Computed values

We ran r²SCAN on CuSbF6 (No. 163) and found that its average partial charge on copper by Bader partitioning is 1.07 e, its average partial charge on antimony by Bader partitioning is 3.23 e and its average partial charge on fluorine by Bader partitioning is -0.72 e.
When Mn8WZr3 (No. 1) is calculated with r²SCAN, the plasma frequency is 1.50 eV, the r.m.s. Fermi speed is 1.44 ×10⁵ m/s, the λ × ρ0 is 34.2 ×10⁻¹⁶ Ω m², the plasma frequency along the direction where it is lowest is 1.35 eV, the ωp,max is 1.67 eV and the product of bulk resistivity and mean free path (ρ0λ) along the optimal axis is 27.3 ×10⁻¹⁶ Ω m².
We ran r²SCAN on Ga3Co2Ca (No. 191) and found that its shear modulus of elasticity is 59.5 GPa, its Young's modulus E is 149 GPa, its transverse contraction ratio is 0.25, its mass per unit volume is 6.37 g/cm³, its B is 98.4 GPa and its Ranganathan–Ostoja-Starzewski anisotropy index is 0.07.
When TiCu9 (C2/m) is calculated with r²SCAN, the ρλ along the worst axis is 18.6 ×10⁻¹⁶ Ω m².
When C6H5Ag2BrO5S (No. 14) is calculated with r2SCAN+rVV10 shifted to the HSE06 gap, the RI (long-wavelength limit) is 1.88, the optical dielectric constant is 3.54, the RI at 589 nm is 1.94, the double refraction at long wavelengths is 0.203, the double refraction for 589 nm light is 0.231 and the Abbe number (νd) is 20.
We ran r2SCAN with HSE06 band edges on the C_{N} defect in AlGa2N3 (No. 44) (Wyck. 4d, x/a = 0, y/b = 0.16, z/c = 0.76) and found that its photoluminescence linewidth at 300 K for recombination of a conduction-band electron with the defect in charge state 0 is 0.50 eV.
We ran r2SCAN+rVV10 on trigonal TiSe2(0001) grown on tetragonal CuMnAs(110) and found that its separation work is 1.02 J/m², its minimum interfacial distance is 2.45 Å and its work function of TiSe2 minus that of CuMnAs is 1.41 eV.
When bcc Mo(111) grown on trigonal SrGeTeO6(11-22) is calculated with r2SCAN+rVV10 (remark: this method failed a lab check: work of separation), the separation work is 3.09 J/m².
When a random solid solution of Cu0.75Ag0.25InTe2 (No. 122) is calculated with r2SCAN+rVV10, the volume is 31 Å^3/atom.
When Ni6LiSi6 (No. 191) is calculated with r²SCAN, the calculated Eg is 0.0 eV.
We ran r²SCAN on IrFe3La4Si4 (No. 115) and found that its maximum atomic magnetic moment μ_max is 1.81 μB, its volume magnetization μ0M is 0.01 T and its absolute value of the spin polarization at EF is 3 %.
When V2CSb (No. 194) is calculated with r²SCAN, the DOS within ~0.2 eV of EF is 0.934 states/eV per atom, the GH is 48.14 GPa, the E_VRH is 130.7 GPa, the second-order elastic constant C11 is 243.2 GPa, the second-order elastic constant C12 is 145.2 GPa and the second-order elastic constant C13 is 91.38 GPa.
When Zn5Au2Ba5 (No. 12) is calculated with r²SCAN, the distance between the nearest gold and zinc atoms is 2.62 Å, the distance between nearest zinc atoms is 3.36 Å, the distance between the nearest barium and gold atoms is 3.38 Å and the distance between the nearest barium and zinc atoms is 3.39 Å.
When orthorhombic PbCsBr3 (+1.6% strain applied along the [010] axis) is calculated with GGA-PBEsol, the volume is 37 Å^3/atom. In experiments on unstrained PbCsBr3 (Pnma), the volume is 39.66 Å³/atom (293 K, diffraction).
We ran r2SCAN+rVV10 with HSE06 band edges on cubic HfN(100) deposited on pyrochlore Ca2Ta2O7(100) (remark: this method failed a lab check: a barrier's change between two metals on one substrate) and found that its Schottky barrier Φn is 0.435 eV and its Schottky barrier Φp is 3.28 eV.
When MgCaP2O7 (No. 2) is calculated with r²SCAN, the Vzz at the Ca nucleus is 3.56 ×10²¹ V/m², the quadrupole asymmetry parameter for calcium is 0.22, the size of the Ca NMR quadrupolar coupling CQ is 3.51 MHz, the highest nuclear quadrupole resonance frequency of calcium is 0.748 MHz, the Vzz at the Mg nucleus is -0.48 ×10²¹ V/m² and the quadrupole asymmetry parameter for magnesium is 0.49.
We ran r²SCAN on Nb4Ga2In3Li3O8 (No. 147) and found that its formation energy from the elements is -2.0 eV atom⁻¹.
When Na substituting for Ca in Ca2Al2O5 (Ima2) (1 in 8) is calculated with HSE (remark: doubtful), the net spin magnetic moment per cell is 0.500 μB and the maximum atom-resolved spin moment is 0.070 μB.
We ran r²SCAN on the Si5O2N2 (001) surface (No. 4) (remark: may be polar) and found that its specific surface energy is 1.1 J/m².
We ran r²SCAN on RuPrBa2O6 (No. 12) (for T = 300 K) and found that its grain-interior phonon thermal conductivity parallel to a at 100 nm grain size is 1.7 W/m-K, its b-axis lattice thermal conductivity of a single 100 nm grain is 1.7 W/m-K and its lattice contribution to the thermal conductivity along c within one grain of size 100 nm is 1.8 W/m-K.
When P6422 TaSi2(10-10) on Im-3 IrP3(110) is calculated with r2SCAN+rVV10 (remark: this method failed a lab check: work of separation), the separation work is 3.48 J/m².
We ran r2SCAN+rVV10 shifted to the HSE06 gap on C8H8CuN14O4 (No. 14) and found that its index of refraction at 589 nm for light polarized 49° from the c-axis is 1.48, its b-axis refractive index at 589 nm is 1.76 and its n(589 nm) at 37° from the a axis is 1.85.
We ran r²SCAN on In2NbTi3N2 (No. 156) and found that its volume magnetization μ0M is 0.014 T and its spin polarization P at the Fermi energy is -1 %.
We ran r²SCAN on AlGaCu2S4 (No. 82) and found that its volume is 18 Å^3/atom.